r2SCAN+rVV10 predicts that kotoite-type Ni₃(BO₃)₂ has a m_spin(Ni) of 1.66 μ_B.
r2SCAN meta-GGA predicts that NiPS₃ (space group C2/m, monoclinic) has a m_spin(Ni) of 1.40 μ_B. Experimentally, it has an ordered moment of 1.05 μB (monoclinic layered honeycomb, for Ni, quoted from earlier experiment).